r²SCAN run on theta-CuAl2 [I4/mcm] finished: relative volume increase due to zero-point motion = 0.74 % of volume, mean atomic volume Vat (T = 300 K) = 14.63 Å³/atom, theoretical density at a temperature of 300 K = 4.45 g/cm^3, static-lattice bulk modulus = 114 GPa, bulk modulus at 0 K = 111 GPa, bulk modulus at room temperature = 107 GPa; vs expt.: volume 14.96 Å³/atom (diffraction), density 4.42 g/cm³ (khatyrkite, calculated from X-ray cell, natural crystal with minor Zn), bulk modulus 113.4 GPa (4.2 K, ultrasonic pulse-echo)
r²SCAN run on TaRu7 [P-6m2] finished: relative volume increase due to zero-point motion = 0.27 % of volume, mean atomic volume Vat (T = 300 K) = 14.10 Å³/atom, theoretical density at a temperature of 300 K = 13.08 g/cm^3, static-lattice bulk modulus = 312 GPa, bulk modulus at 0 K = 308 GPa, bulk modulus at room temperature = 303 GPa